TiMnO3 (R3c); r²SCAN+U; largest spin moment within a sphere: 4.16 μB; mean spin splitting in the top 1 eV of filled states: 0.015 eV; mean spin splitting in the bottom 1 eV of empty states: 0.014 eV; best other order less best altermagnet: 1.1 meV per magnetic atom; vs experiment: ordered moment 3.9 μB (for Mn, at 2 K, by neutron diffraction)
Al2FeMnCr2 (P4mm); r2SCAN; largest spin moment within a sphere: 3.62 μB
ZnFeO5As (P2_12_12_1); r²SCAN+U; largest spin moment within a sphere: 3.88 μB; mean spin splitting in the top 1 eV of filled states: 0.009 eV; mean spin splitting in the bottom 1 eV of empty states: 0.004 eV; best other order less best altermagnet: 6.1 meV per magnetic atom
Ni4MnSb (C2/m); r2SCAN; largest spin moment within a sphere: 3.55 μB
Fe2SrF6 (C2/m); r²SCAN+U; largest spin moment within a sphere: 3.42 μB
Ga3Fe2Sr (Cmcm); r2SCAN; largest spin moment within a sphere: 2.65 μB; best other order less best altermagnet: -403 meV per magnetic atom
TiSc (Pmmn); r2SCAN; largest spin moment within a sphere: 0.85 μB
Mn (Cmcm); r2SCAN; largest spin moment within a sphere: 3.78 μB; vs experiment: Mn (I-43m): ordered moment 1.7 μB (for Mn)
MnP2S6 (C2); r²SCAN+rVV10; largest spin moment within a sphere: 3.09 μB
Pd2NiF8 (C2/m); r²SCAN+U; largest spin moment within a sphere: 1.71 μB
Sc7Y3 (C2/m); r2SCAN; largest spin moment within a sphere: 0.71 μB
Ag3Cr(PO4)2 (C2/m); r²SCAN+U; largest spin moment within a sphere: 2.44 μB
UBa2Li2S5 (C2/m); r2SCAN; largest spin moment within a sphere: 1.91 μB
WV2Se6 (C2/m); r²SCAN+rVV10; largest spin moment within a sphere: 1.18 μB
PdNi2F6 (P4_2/mnm); r²SCAN+U; largest spin moment within a sphere: 1.74 μB; mean spin splitting in the top 1 eV of filled states: 0.049 eV; mean spin splitting in the bottom 1 eV of empty states: 0.069 eV; best other order less best altermagnet: 4.3 meV per magnetic atom
Ti5Co6Pd (Cmmm); r2SCAN; largest spin moment within a sphere: 1.35 μB